DFT results

compound, space group, system, theory, remark, result, expt.
monoclinic K3PuO4(OH)2·2H2O, P21/c, -, r2SCAN meta-GGA, -, energy above the convex hull 18 meV per atom; cohesive energy 4.04 eV atom⁻¹; density 3.79 g/cm³; formation energy with SOC -1.711 eV atom⁻¹, -
monoclinic CdSnSbP, Cc, "interstitial H (H_{i}), at the allowed chemical potentials that minimize its formation energy", r²SCAN+rVV10 with HSE06 band edges, -, formation energy at the VBM for charge state +1 0.94 eV; formation energy at the VBM for charge state 0 1.52 eV; formation energy at the VBM for charge state -1 2.35 eV, -
Cu2ZrSn2S5, C2/m, -, r2SCAN meta-GGA, -, electron effective mass mn* (density of states) 1.5 m0; CB effective density of states at room temperature 4.5e+19 cm^-3; ΔE to next CB 0.43 eV; mh* 0.26 m0; hole DOS mass mdh 0.30 m0; 300 K effective density of valence-band states NV 4e+18 cm^-3, -
monoclinic NiPt, C2/m, -, r2SCAN meta-GGA, -, net magnetization 0.63 μB/atom, "Ni0.5Pt0.5 (alloy, Fm-3m): saturation moment per atom = 0.22 μB (average moment per atom)"
hexagonal Y3Mg3Pt2Ag, P-62m, -, r2SCAN meta-GGA, -, electronic density of states at the Fermi level N(EF) 0.77 per eV per atom, -
cubic ZnIn2, Fm-3m, -, PET-OMat-S (machine-learned potential), -, G_VRH 6.10 GPa; Young's modulus (Voigt–Reuss–Hill average) 17.34 GPa; stiffness matrix element C11 47.51 GPa; stiffness matrix element C12 31.04 GPa; stiffness matrix element C44 4.99 GPa; isotropic Poisson ratio (VRH) 0.421, -
CdTe(110)/HfSiO4(101), -, -, r²SCAN+rVV10 with HSE06 band edges, -, valence-band edge of CdTe above that of HfSiO4 2.23 eV; conduction-band edge of CdTe above that of HfSiO4 -3.77 eV, -
cubic Sr8N4S, F-43m, -, r²SCAN+rVV10, -, upper limit of the phonon spectrum 427 cm-1; phonon band center 183 cm-1; ΘD from the first moment of the phonon DOS 351 K; width of the largest phonon bandgap 7 cm-1; vibrational energy at 0 K 34.0 meV per atom; specific heat cv at 298 K 0.379 J g⁻¹ K⁻¹, -
tetragonal BaLaO, P4/nmm, (102) face, r²SCAN+rVV10, -, E_vac − EF 2.53 eV, -
pyrite-type MgSe2, Pa-3, Cl on Se's site, r²SCAN with HSE06 band edges, further charges may be stable, ZPL of the conduction-band-to-defect transition (initial charge state 0) 1.26 eV; Franck–Condon shift for electron capture at charge 0 0.43 eV; mean phonon energy ħω for electron capture at q = 0 27 meV; lower-bound Huang-Rhys factor for capture of an electron by the defect with charge 0 15.8; classical CC-diagram barrier to nonradiative electron trapping by a defect of charge 0 0.40 eV; PL band maximum ħω_max for radiative capture of a CBM electron in charge state 0 0.83 eV, -
orthorhombic BiCu6Se6, Pnma, -, r2SCAN meta-GGA, -, electronic density of states at the Fermi level N(EF) 0.29 per eV per atom, -
orthorhombic Mn4BeSn7, Imm2, far configuration, DFT (PBEsol), -, length of lattice vector a 9.032 Å; b 10.58 Å; c lattice constant 9.128 Å; d_min(Be–Be) 4.532 Å, -